Simulation summary

When antifluorite Na2Se is calculated with HSEsol, the calculated band gap is 2.94 eV.

We ran r2SCAN on the (10-11) surface of ScGa3 (space group P63/mmc) (remark: perhaps lowered by a distortion) and found that its surface energy is 0.93 J/m².

When Al2Mn (space group P4/mmm, #123) is calculated with PET-OMat-S (machine-learned potential), the lowest optical phonon at the zone centre (negative if imaginary) is 202.6 cm⁻¹.

We ran r2SCAN+rVV10 shifted to the HSE06 gap on RbGaAs (space group C2/m) and found that its refractive index at 589 nm (at 4° from c) is 3.04, its refractive index at 589 nm (nearly perpendicular to the bc plane) is 3.61 and its refractive index at 589 nm (along b) is 3.79.

When Al4PAs2Sb (space group I-42m, #121) is calculated with PET-OMat-S (machine-learned potential), the formation energy is -0.41 eV per atom.

When the Sn_i defect in inverse perovskite SnCa3O (defect formation energy minimized over growth conditions) is calculated with r2SCAN with HSE06 band edges (remark: further charges may be stable), the formation energy with Fermi level at valence band top (charge +2) is 5.21 eV, the formation energy with Fermi level at valence band top (charge +1) is 4.73 eV, the formation energy with Fermi level at valence band top (charge 0) is 4.33 eV, the formation energy with Fermi level at valence band top (charge -1) is 4.39 eV and the formation energy with Fermi level at valence band top (charge -2) is 4.65 eV.

When podlesnoite (BaCa2C2O6F2) is calculated with r2SCAN, the elastic constant (C44) is 30.6 GPa, the elastic constant (C55) is 37.6 GPa and the elastic constant (C66) is 31.5 GPa.

We ran r2SCAN with spin–orbit coupling on Tl2MgMnF6 (space group Fm-3m) and found that its magnetic anisotropy constant is -0.035 MJ/m³ and its magnetic anisotropy energy is -0.031 meV per magnetic atom.

We ran r2SCAN on Co5LiS8 (space group F-43m, #216) and found that its vibrational free energy (50 K) is 50 meV/atom, its vibrational free energy (100 K) is 49 meV/atom, its vibrational free energy (200 K) is 39 meV/atom, its vibrational free energy (298 K) is 20 meV/atom, its vibrational free energy (600 K) is -77 meV/atom and its vibrational free energy (1000 K) is -263 meV/atom.

When MoSr2Na2O6 (space group C2/m, #12) is calculated with r2SCAN shifted to the HSE06 gap, the refractive index at long wavelengths is 1.91, the electronic permittivity is 3.63, the refractive index at 589 nm is 1.97, the birefringence at long wavelengths is 0.109, the birefringence at 589 nm is 0.122 and the Abbe number is 18.

When MoCs4F7 (space group C2/m, #12) is calculated with r2SCAN+U, the electrons per atom (filled shells, Cs 5p) is 5.9, the band centre from the valence band top (filled shells, Cs 5p) is -6.98 eV, the electrons per atom (filled shells, Mo 4d) is 3.9, the band centre from the valence band top (filled shells, Mo 4d) is -2.53 eV, the electrons per atom (filled shells, F 2p) is 5.7 and the band centre from the valence band top (filled shells, F 2p) is -3.32 eV.

We ran r2SCAN+U+rVV10 on IrRuO5 (space group P21/c, #14) and found that its net magnetic moment is 0.00 μB per atom.

When La2IrPt3Si4 (space group P-4m2) is calculated with r2SCAN, the interband ε2 (0.5 eV) is 39, the interband ε2 (0.75 eV) is 27, the interband ε2 (1 eV) is 24, the interband ε2 (1.25 eV) is 21, the interband ε2 (1.5 eV) is 17 and the interband ε2 (2 eV) is 15.

We ran r2SCAN on Ba2Ga3Ge (space group Fmmm) (remark: metallic, and in good metals electrons carry most of the heat) and found that its bulk over shear modulus is 1.20, its longitudinal sound speed is 4.19 km/s, its transverse sound speed is 2.63 km/s, its mean sound speed is 2.90 km/s, its Debye temperature is 283 K and its minimum lattice thermal conductivity is 0.57 W/(m K).

When RuBr3F (space group P2/c, #13) is calculated with r2SCAN+rVV10, the states at the Fermi level per eV per atom of its element (Ru 4d) is 0.94, the states at the Fermi level per eV per atom of its element (Br 4p) is 0.25 and the states at the Fermi level per eV per atom of its element (F 2p) is 0.050.

Experiment gives Zn7Sb2O12 (Cmme) a volume of 11.40 Å³/atom (293 K, diffraction). When Zn7Sb2O12 (space group C2/c) is calculated with r2SCAN, the volume is 11.3 Å³ per atom.